DFT results

At the r²SCAN+U level, O6 Ti2 V1 in Pnnm shows a modulus of rigidity (G) of 86.2 GPa, a Young's modulus of 219 GPa, a Poisson's coefficient ν of 0.27, a ρ of 4.13 g/cc, an incompressibility K of 153 GPa and a Ranganathan–Ostoja-Starzewski anisotropy index of 0.68.

According to r2SCAN meta-GGA, Cu2 La1 Sc1 in P4/mmm has an EFG tensor eigenvalue V_zz for La of -17.1 ×10²¹ V/m², an asymmetry parameter η of the La EFG tensor of 0.00, an abs(C_Q) for La of 85.3 MHz, a highest nuclear quadrupole resonance frequency of lanthanum of 18.3 MHz, an EFG tensor eigenvalue V_zz for Sc of 2.53 ×10²¹ V/m² and an asymmetry parameter η of the Sc EFG tensor of 0.00.

According to evGW0@r²SCAN, Al1 As1 B2 P2 in I-4m2 has a calculated band gap of 1.49 eV.

According to HSE06+SOC, positive charge carriers (holes) in bismuth oxysulphide (Bi2O2S) in P-3m1 has a 900 K Seebeck coefficient when doped to 1e+18 carriers per cubic centimeter of 766 μV/K, a 900 K Seebeck coefficient when doped to 1e+19 carriers per cubic centimeter of 568 μV/K, a 900 K Seebeck coefficient when doped to 1e+20 carriers per cubic centimeter of 371 μV/K and a 900 K Seebeck coefficient when doped to 1e+21 carriers per cubic centimeter of 185 μV/K.

At the r2SCAN meta-GGA level, Au9 Cu2 Pd1 in P4/mmm shows a C_abs/V of a small sphere in water (400–700 nm) of 27 μm²/μm³ and a C_abs/V of a small sphere in water (700–1350 nm) of 3.1 μm²/μm³.

According to r2SCAN meta-GGA, CoPt9Ga2 in P4/mmm has a free-carrier plasma frequency of 4.65 eV, a √⟨v_F²⟩ of 4.08 ×10⁵ m/s, a product of resistivity and mean free path of 10.1 ×10⁻¹⁶ Ω m², a minimum unscreened plasma frequency of 3.96 eV, a largest principal value of ω_p of 4.95 eV and a resistivity scaling figure of merit ρλ for the best axis of 8.99 ×10⁻¹⁶ Ω m².

According to r2SCAN meta-GGA, Si5 Ti2 in I4/mmm has a ΔE_f of -0.12 eV/atom.

According to DFT (PBEsol), monoclinic InVO4 in C2/m (remark: without LO-TO splitting) has a highest-frequency Γ mode without LO–TO splitting of 958 cm^-1. Experimentally, InVO4 (Cmcm) has a highest zone-centre phonon of 918 cm⁻¹ (Raman).

At the r2SCAN meta-GGA level, Au1 Si1 Sr1 in I-4m2 shows a ΔE_f of -0.67 eV/atom.

According to DFT (PBEsol), the (0001) surface of Fe4 Ni1 in R-3m (10.0 Å thick) (remark: doubtful) has a surface energy per unit area of 2.94 J m-2.

At the r2SCAN meta-GGA level, F5 Rb1 S1 in Pnma shows a modulus of rigidity (G) of 6.5 GPa, a Young's modulus of 17.1 GPa, a Poisson's coefficient ν of 0.32, a ρ of 3.07 g/cc, an incompressibility K of 15.1 GPa and a Ranganathan–Ostoja-Starzewski anisotropy index of 1.5.

According to HSE06 hybrid DFT, the (100) surface of Hf1 Se2 Sn1 Te2 in C2/m (12.4 Å thick) has a DOS within ~0.2 eV of E_F of 0.193 states/eV per atom.

At the HSE06+SOC level, negative charge carriers (e⁻) in monoclinic aluminum orthoniobate shows a maximum power factor divided by relaxation time at 300 K of 9.0 ×10¹⁰ W/(m K² s), a maximum power factor divided by relaxation time at 600 K of 21 ×10¹⁰ W/(m K² s) and a maximum power factor divided by relaxation time at 900 K of 32 ×10¹⁰ W/(m K² s).

At the r2SCAN meta-GGA level, Ru3 Sc1 Ti2 in P4/mmm shows a d_NN(Ti–Ru) of 2.63 angstrom and a d_NN(Sc–Ru) of 2.77 angstrom.

At the r²SCAN+rVV10 level, Rh(001) deposited on δ-MoN-type MoN(0001) shows a reversible work per unit area to separate the interface into two free surfaces of 3.94 J m-2, a work of adhesion (lesser of the work of separation and twice the metal surface energy) of 3.94 J m-2, a Young contact angle θ_Y of 74 ° and an interfacial spacing d of 1.30 angstrom.

At the r²SCAN+rVV10 level, ZrS2 monolayer/As(0001) shows an energy per unit area to separate the interface into unrelaxed slabs of 0.387 J m-2, a height of the monolayer above the substrate surface of 2.801 angstrom, a work function Φ of the contact of 4.292 eV and a vacuum level shift on adding the 2D layer of 1.000 eV.

According to r²SCAN+rVV10, Br4 Cs2 I2 Tc1 in I4/mmm has an unsigned on-site spin magnetic moment (Tc, w/ SOC) of 2.21 μB.

At the r²SCAN+rVV10 level, La3 N1 Se2 in C2/c shows a wavelength of the dip in reflectivity of 620 nm and a reflectivity at the dip of 10 %.

According to r2SCAN meta-GGA, a Zr_{Mg} center in cubic dimagnesium silicide (6.25% Zr substitution) (remark: doubtful: the moment doesn't fit the electron count, so bands are partly filled on this k-mesh) has a total spin magnetic moment of the cell of 1.63 μB and a maximum spin magnetic moment on a single atom of 0.531 μB.

At the r2SCAN meta-GGA level, layered antiperovskite Na4OI2 shows a ratio of bulk modulus to shear modulus of 1.64, a longitudinal elastic wave velocity (v_l) of 3.50 km/s, a shear sound velocity of 2.03 km/s, a v_m of 2.25 km/s, a Debye temperature of 231 K and an amorphous limit of the lattice thermal conductivity of 0.50 W/(m K).

According to HSE06 hybrid DFT, the (110) surface of Ga1 Ni1 Ta1 in F-43m (Ga1 Ni1 Ta1-terminated, with Ga1 Ni1 Ta1 beneath, from the bulk band edges) has an E_vac − E_VBM of 4.76 eV.

According to r²SCAN with HSE06 band edges, Bi on Pb's site in Pb3ZrTi2O9 in Pmm2 (site 1a at 0 0 0, in the growth that favours it most) (remark: further charges may be stable) has a defect formation energy at the valence band maximum (q = +1) of -1.84 eV.

According to r²SCAN+rVV10 shifted to the HSE06 gap, Cs1 H1 Se1 Si1 Te1 in Cm has a refractive index in the long-wavelength limit of 2.20, a high-frequency dielectric constant of 4.84, a RI at 589 nm of 2.48, a long-wavelength birefringence of 0.355, a Δn at 589 nm of 0.831 and a photon energy hν at the 1 per micron onset of direct absorption of 2.08 eV.

At the Boltzmann equation in r²SCAN+U level, Ag2 As2 Fe1 Mn3 Ni3 O24 P4 Pd1 in C2 (temperature: 300) shows a mean phonon Γ/ω (r2SCAN+U, 300 K) of 3.3 % and a proportion of κ_lat due to intermode phonon tunnelling at 300 K (Boltzmann transport, r²SCAN+U) of 40.05 %.